DFT results

At the r²SCAN level, Ta2O5 (C2) shows a volume per atom of 11.2 Å^3/atom. In the lab, Ta2O5 (Pmmm) shows a volume of 12.73 Å³/atom (diffraction).